Simulation summary

* YPd2Sn [Fm-3m], at 5 GPa: SOGGA lowest ω_opt(Γ) (< 0 if imaginary) 82.98 cm-1
* trigonal intermetallic CoAu2CuSn4 [#156]: GGA-PBEsol lowest ω_opt(Γ) (< 0 if imaginary) 53.97 cm-1
* monoclinic ThSe2Cl2 [#12], +1.5% isotropic strain within the (001) plane: rVV10 lowest ω_opt(Γ) (< 0 if imaginary) 38.98 cm-1
* monoclinic strontium aluminum oxide SrAl4O7 [#15], -1% [010] uniaxial strain: r²SCAN lowest ω_opt(Γ) (< 0 if imaginary) 99.19 cm-1, ⟨ε_∞⟩ 2.660, direction-averaged n(0) 1.631 [measured: unstrained SrAl4O7 (C2/c): refractive index = 1.623 (at 589 nm, middle principal value)]
* LaYTl2S4 [P2/m], +0.8% biaxial strain in the (001) plane: r²SCAN lowest ω_opt(Γ) (< 0 if imaginary) 29.91 cm-1, ⟨ε_∞⟩ 6.354, direction-averaged n(0) 2.521
* monoclinic C18H8N4O2 [#14], pressurized to 1 GPa: HSE06+D3(BJ) lowest ω_opt(Γ) (< 0 if imaginary) 31.16 cm-1
* tetragonal lutetium lead oxide Lu6Pb3O2 [#139]: HSE lowest ω_opt(Γ) (< 0 if imaginary) 38.05 cm-1
* monoclinic ordered Sr2Cd0.5Hg0.5PAs [#6]: GGA-PBEsol lowest ω_opt(Γ) (< 0 if imaginary) 29.96 cm-1
* tetragonal intermetallic TiZn2Ga [#123], with the lattice vectors of VZn2Ga: PET-OMat-S (machine-learned potential) lowest ω_opt(Γ) (< 0 if imaginary) 155.2 cm-1
* tetragonal intermetallic Sc2HfGa [#123]: PET-MAD-S 1.6 (machine-learned potential) lowest ω_opt(Γ) (< 0 if imaginary) 113.0 cm-1
* rhombohedral Au2GeSb [#160]: MACE-MPA-0 (machine-learned potential) lowest ω_opt(Γ) (< 0 if imaginary) 46.61 cm-1
* tetragonal Ca3AsBrCl2 [#123]: GGA-PBEsol lowest ω_opt(Γ) (< 0 if imaginary) 31.67 cm-1, ⟨ε_∞⟩ 4.937, direction-averaged n(0) 2.222
* monoclinic lead bismuth niobium oxide Pb2BiNbO6 [#12]: MACE-MPA-0 (machine-learned potential) lowest ω_opt(Γ) (< 0 if imaginary) -45.14 cm-1
* rhombohedral BSe [#166], pressurized to 1 GPa: rev-vdW-DF2 lowest ω_opt(Γ) (< 0 if imaginary) 127.7 cm-1
* hexagonal TiSeTe [#186]: r2SCAN+rVV10 lowest ω_opt(Γ) (< 0 if imaginary) 16.16 cm-1
* monoclinic MgNbVO2F8 [#8], +3.6% [100] uniaxial strain: MACE-MPA-0+D3(BJ) (machine-learned potential) lowest ω_opt(Γ) (< 0 if imaginary) 55.91 cm-1
* hexagonal sodium aluminum bismuth hydride NaAlBiH [#186]: PET-OMat-S (machine-learned potential) lowest ω_opt(Γ) (< 0 if imaginary) 27.23 cm-1
* Cs2WOCl5 [I4mm]: MACE-MPA-0 (machine-learned potential) lowest ω_opt(Γ) (< 0 if imaginary) -25.11 cm-1
* Sr4Te3 [R-3m], at 2 GPa: r²SCAN lowest ω_opt(Γ) (< 0 if imaginary) 41.97 cm-1
* Ta3Sb2 [R-3m], on the lattice of Sc3Sb2: GGA-PBEsol lowest ω_opt(Γ) (< 0 if imaginary) 22.98 cm-1
* orthorhombic Al4GeHfO10 [#38], pressurized to 5 GPa: PET-MAD-S 1.6 (machine-learned potential) lowest ω_opt(Γ) (< 0 if imaginary) 126.1 cm-1
* tetragonal calcium cadmium zinc telluride Ca2CdZn2Te5 [#119]: PET-MAD-S 1.6 (machine-learned potential) lowest ω_opt(Γ) (< 0 if imaginary) 14.45 cm-1
* zincblende BP, +1% [110] uniaxial strain: r2SCAN+D3(BJ)-ATM lowest ω_opt(Γ) (< 0 if imaginary) 813.1 cm-1, ⟨ε_∞⟩ 8.743, direction-averaged n(0) 2.957 [measured: unstrained BP (F-43m): refractive index = 2.98 (single crystal, Brewster angle at 778 nm); unstrained BP (zinc-blende, F-43m): electronic permittivity = 8.2]
* tetragonal intermetallic Fe4Ag5 [#139], with the lattice vectors of Fe4Pt5: MACE-MPA-0 (machine-learned potential) lowest ω_opt(Γ) (< 0 if imaginary) 69.56 cm-1